Calculated properties

Formula, Space group, Case, experiment, Functional, Remark, Magnetization M [μ_B/atom]
CaFeSn2O6, P42/nmc, -, -, r2SCAN+U, -, 0.40
MgZn4Te5, P3m1, -, -, HSEsol, -, 0.00
Li5Mn2CrTi2O10, C2/m, -, -, r2SCAN+U, -, 0.00
MnSeS, P3m1, superlattice with a 1 + 1 repeat, -, HSE06, -, 1.00
intermetallic LuCo4Au, F-43m, -, -, mBEEF, -, 1.02
Be7CdSi8As4P12, P1, -, -, HSE06, -, 0.00
chromium diboride (CrB2), R-3m, "(11-20) surface, 8.7 Å thick film", -, TM, -, 0.18
intermetallic Sc3Zr3Al2, Pmmm, -, -, r2SCAN, -, 0.00
intermetallic Y4NiAu3, Amm2, -, -, r2SCAN, -, 0.00
CsCl-type CoHf, -, -, -, r2SCAN, -, 0.49
uranium technetium silicide (U4Tc7Si6), Im-3m, -, -, r2SCAN, -, 0.16
intermetallic Fe2Al9, P2_1/c, -, -, r2SCAN, the magnetic order is undecided, 0.08
Sc3ZrBi2, P-4m2, -, -, r2SCAN, -, 0.00
cesium magnesium mercury sulfide (Cs2MgHg2S4), Ibam, -, -, r2SCAN+rVV10, -, 0.00
intermetallic Nb6Mo3Mn, P2_1/m, -, -, r2SCAN, -, 0.00
L10 FeNi, P4/mmm, "(110) surface, 5.2 Å film", -, mBEEF, -, 1.87
intermetallic CoNi5, P4/mmm, "(110) surface, 5.2 Å thick film", -, r2SCAN, -, 0.97
manganese boride (Mn3B4), Immm, 8 GPa, -, r2SCAN, -, 0.98
scheelite-type lutetium arsenate, -, -, -, r2SCAN, -, 0.00
copper chromium selenide (CuCr2Se4), Fd-3m, -, "saturation moment per atom = 0.7157 μB (single crystal, magnetization)", LDA, -, 0.74
Sr2Ca6Mn8O23, Pmm2, -, -, r2SCAN+U, -, 0.51
intermetallic Mn2AlPt, P4/mmm, -, -, WC, not the ground state, 1.66
intermetallic FeCo4Ni7, P-1, -, -, r2SCAN, -, 1.28
NaCaPt4, F-43m, -, -, r2SCAN, -, 0.00